Laboratory data

composition	volume of the conventional unit cell (experimental) [Å³]
GaPH11C2N2O3F3 (P212121, Z = 4, 298 K, diffraction)	777
Sm2CuTe2S2O14 (P-1, Z = 1, 298 K, diffraction)	289.9
Rb2CO3 (Pnma, Z = 4, diffraction)	459.2
BaZrS3 (Pnma, Z = 4)	495
Bi2Se3 (tetradymite, R-3m, hexagonal axes, 15 atoms per cell, 298 K)	426.3
Li2O (Fm-3m, 12 atoms per cell, diffraction)	98.61
SrFe12O19 (magnetoplumbite, P63/mmc, 64 atoms per cell)	689.3
KPuO2CO3 (hexagonal, P63/mmc, 16 atoms per cell, single crystal)	220.6
SrDy2CuO5 (Pnma, 36 atoms per cell, diffraction)	482.7
Rb (bcc, Im-3m, 2 atoms per cell, not marked as room temperature, probably low temperature)	174.2
TaCl4F (tetragonal, I-4, Z = 8)	1267
Na8Si46 (type I clathrate, Pm-3n, Z = 1, powder, X-ray diffraction)	1058